{"compound": "CuKS2TeTh", "space_group": "Cmcm", "system": "gap: HSE06, wavelength: 589, thickness: 500", "method": "r2SCAN with independent particles and HSE06's gap", "independent-particle electronic dielectric constant": 5.68}
{"compound": "As2Ca3H4Zn2", "space_group": "R-3m", "method": "r2SCAN with independent particles and r2SCAN's gap", "independent-particle electronic dielectric constant": 7.34, "spread of the absorption onset energy E_onset between polarisations [eV]": 0.05}
{"compound": "As4Th3", "space_group": "I-43d", "system": "gap: HSE06, wavelength: 589, thickness: 500", "method": "r2SCAN with independent particles and HSE06's gap", "independent-particle electronic dielectric constant": 18.89}
{"compound": "LiMg2N4Tc", "space_group": "Pmn21", "method": "r2SCAN with independent particles and HSE06's gap", "independent-particle electronic dielectric constant": 5.81, "Abbe number Vd": 10.0, "spread of the absorption onset energy E_onset between polarisations [eV]": 0.00, "theoretical maximum solar cell efficiency for a film 500 nm thick [%]": 2.4, "α(589 nm) [per μm]": 0.00}
{"compound": "BaHgO2", "space_group": "P6322", "method": "r2SCAN with independent particles and HSE06's gap", "independent-particle electronic dielectric constant": 3.98, "Abbe number Vd": 24.9, "spread of the absorption onset energy E_onset between polarisations [eV]": 0.35, "α(589 nm) [per μm]": 0.00}
{"compound": "copper(I) gallium oxide", "space_group": "Pna21", "method": "r2SCAN+rVV10 with independent particles and HSE06's gap", "independent-particle electronic dielectric constant": 5.08, "spread of the absorption onset energy E_onset between polarisations [eV]": 0.14, "theoretical maximum solar cell efficiency for a film 500 nm thick [%]": 25.9, "α(589 nm) [per μm]": 11.20}
{"compound": "Ga3SbTe2", "space_group": "P3m1", "method": "r2SCAN+rVV10 with independent particles and HSE06's gap", "independent-particle electronic dielectric constant": 10.72, "spread of the absorption onset energy E_onset between polarisations [eV]": 1.12, "theoretical maximum solar cell efficiency for a film 30 nm thick [%]": 4.0, "α(589 nm) [per μm]": 4.36}
{"compound": "Na2NiP2", "space_group": "Cmcm", "method": "r2SCAN with independent particles and r2SCAN's gap", "independent-particle electronic dielectric constant": 15.71, "spread of the absorption onset energy E_onset between polarisations [eV]": 0.76}
{"compound": "magnesium gallium selenide", "space_group": "P-3m1", "method": "r2SCAN+rVV10 with independent particles and HSE06's gap", "independent-particle electronic dielectric constant": 6.44, "spread of the absorption onset energy E_onset between polarisations [eV]": 0.11, "theoretical maximum solar cell efficiency for a film 500 nm thick [%]": 18.9, "α(589 nm) [per μm]": 0.78}
{"compound": "B5CLi", "space_group": "P212121", "method": "an independent-particle absorption spectrum (r2SCAN+rVV10, shifted to HSE06's gap)", "independent-particle electronic dielectric constant": 5.90, "IPA birefringence Δn(0) in the static limit": 0.078, "static refractive index in the independent-particle approximation": 2.43, "spread of the absorption onset energy E_onset between polarisations [eV]": 1.29, "theoretical absorption onset relative to the band gap [eV]": 0.84}
{"compound": "elemental silicon", "space_group": "P6122", "system": "gap: HSE06, wavelength: 589, thickness: 500", "method": "r2SCAN with independent particles and HSE06's gap", "independent-particle electronic dielectric constant": 10.04, "measured": "Si (Fd-3m): electronic permittivity 11.9 (300 K)"}
{"compound": "diniobium pentoxide", "space_group": "I41/amd", "method": "r2SCAN with independent particles and HSE06's gap", "independent-particle electronic dielectric constant": 5.15, "Abbe number Vd": 16.1, "spread of the absorption onset energy E_onset between polarisations [eV]": 0.51, "theoretical maximum solar cell efficiency for a film 500 nm thick [%]": 0.2, "α(589 nm) [per μm]": 0.00}
{"compound": "ilmenite CoMnO3", "system": "gap: own, wavelength: 589, thickness: 500", "method": "r2SCAN+U with independent particles and r2SCAN+U's gap", "independent-particle electronic dielectric constant": 7.70}
{"compound": "B2EuF2O3", "space_group": "P31m", "system": "gap: HSE06, wavelength: 589, thickness: 500", "method": "r2SCAN with independent particles and HSE06's gap", "independent-particle electronic dielectric constant": 2.74}
{"compound": "hexagonal gallium monosulfide", "method": "r2SCAN with independent particles and vdW-DF-cx's gap", "independent-particle electronic dielectric constant": 7.28, "spread of the absorption onset energy E_onset between polarisations [eV]": 1.00, "measured": "electronic permittivity 6.7 (hexagonal, in the basal plane)"}
{"compound": "Cs3Ga4In5", "space_group": "I-4m2", "method": "r2SCAN with independent particles and r2SCAN's gap", "independent-particle electronic dielectric constant": 26.55, "spread of the absorption onset energy E_onset between polarisations [eV]": 0.20}
{"compound": "molybdenite (moly disulfide)", "space_group": "P63/mmc", "method": "r2SCAN+D4 with independent particles and r2SCAN+D4's gap", "independent-particle electronic dielectric constant": 12.76, "spread of the absorption onset energy E_onset between polarisations [eV]": 0.79, "measured": "electronic permittivity 6.2 (single crystal, along c, oscillator fit to polarized infrared reflectance)"}
{"compound": "Ba15Be4O12Te7", "space_group": "P-3m1", "method": "r2SCAN with independent particles and HSE06's gap", "independent-particle electronic dielectric constant": 4.32, "spread of the absorption onset energy E_onset between polarisations [eV]": 0.03, "theoretical maximum solar cell efficiency for a film 500 nm thick [%]": 24.2, "α(589 nm) [per μm]": 2.86}
{"compound": "GeHISi", "space_group": "P3m1", "method": "r2SCAN with independent particles and r2SCAN's gap", "independent-particle electronic dielectric constant": 6.92, "spread of the absorption onset energy E_onset between polarisations [eV]": 1.77}
{"compound": "B4N4P4Se3", "space_group": "C2/m", "method": "r2SCAN with independent particles and HSE06's gap", "independent-particle electronic dielectric constant": 4.40, "Abbe number Vd": 15.3, "spread of the absorption onset energy E_onset between polarisations [eV]": 0.35, "theoretical maximum solar cell efficiency for a film 500 nm thick [%]": 3.0, "α(589 nm) [per μm]": 0.00}
{"compound": "β-tellurium(I) iodide", "space_group": "C2/m", "method": "r2SCAN+rVV10 with independent particles and G0W0's gap", "independent-particle electronic dielectric constant": 11.43, "spread of the absorption onset energy E_onset between polarisations [eV]": 0.10, "theoretical maximum solar cell efficiency for a film 500 nm thick [%]": 19.8, "measured": "TeI (α, P-1): electronic permittivity 12"}
{"compound": "GaGeSe", "space_group": "R-3m", "method": "r2SCAN+rVV10 with independent particles and r2SCAN+rVV10's gap", "independent-particle electronic dielectric constant": 9.93, "spread of the absorption onset energy E_onset between polarisations [eV]": 1.22}
{"compound": "BaGe(AsO4)2", "space_group": "C2/m", "method": "r2SCAN with independent particles and HSE06's gap", "independent-particle electronic dielectric constant": 3.05, "Abbe number Vd": 52.7, "spread of the absorption onset energy E_onset between polarisations [eV]": 1.00, "α(589 nm) [per μm]": 0.00}
{"compound": "F23Hg6Na3Sn4", "space_group": "P1", "method": "r2SCAN with independent particles and HSE06's gap", "independent-particle electronic dielectric constant": 3.15, "spread of the absorption onset energy E_onset between polarisations [eV]": 0.01, "theoretical maximum solar cell efficiency for a film 500 nm thick [%]": 2.0, "α(589 nm) [per μm]": 0.00}
{"compound": "orthorhombic perovskite calcium hafnium sulfide", "method": "r2SCAN with independent particles and HSE06's gap", "independent-particle electronic dielectric constant": 7.22, "spread of the absorption onset energy E_onset between polarisations [eV]": 0.09, "theoretical maximum solar cell efficiency for a film 500 nm thick [%]": 12.6, "α(589 nm) [per μm]": 0.00}
{"compound": "thallium tetrachloroaurate", "space_group": "C2/c", "system": "gap: HSE06, wavelength: 589, thickness: 500", "method": "r2SCAN+rVV10 with independent particles and HSE06's gap", "independent-particle electronic dielectric constant": 4.51}
{"compound": "ScGa2Cl4F", "space_group": "P4/mmm", "method": "r2SCAN+rVV10 with independent particles and HSE06's gap", "independent-particle electronic dielectric constant": 4.06, "Abbe number Vd": 16.3, "spread of the absorption onset energy E_onset between polarisations [eV]": 0.75, "α(589 nm) [per μm]": 0.00}
{"compound": "Cs2CdGe4", "space_group": "Imm2", "system": "gap: HSE06, wavelength: 1550, thickness: 500", "method": "r2SCAN+rVV10 with independent particles and HSE06's gap", "independent-particle electronic dielectric constant": 7.39}
{"compound": "CdGaInS4", "space_group": "R3m", "method": "r2SCAN+rVV10 with independent particles and r2SCAN+rVV10's gap", "independent-particle electronic dielectric constant": 6.43, "spread of the absorption onset energy E_onset between polarisations [eV]": 0.53}
{"compound": "Cd3Ga4MoO12", "space_group": "Ia-3", "method": "r2SCAN with independent particles and HSE06's gap", "independent-particle electronic dielectric constant": 4.79, "Abbe number Vd": 10.3, "spread of the absorption onset energy E_onset between polarisations [eV]": 0.00, "theoretical maximum solar cell efficiency for a film 500 nm thick [%]": 4.7, "α(589 nm) [per μm]": 0.00}
{"compound": "GeLi2S4Zn", "space_group": "Pmn21", "method": "r2SCAN with independent particles and HSE06's gap", "independent-particle electronic dielectric constant": 4.67, "Abbe number Vd": 19.6, "spread of the absorption onset energy E_onset between polarisations [eV]": 0.38, "α(589 nm) [per μm]": 0.00}
{"compound": "F8Hg3O2Sb2", "space_group": "P-1", "method": "r2SCAN+rVV10 with independent particles and HSE06's gap", "independent-particle electronic dielectric constant": 4.74, "spread of the absorption onset energy E_onset between polarisations [eV]": 1.63, "theoretical maximum solar cell efficiency for a film 500 nm thick [%]": 25.8, "α(589 nm) [per μm]": 21.10}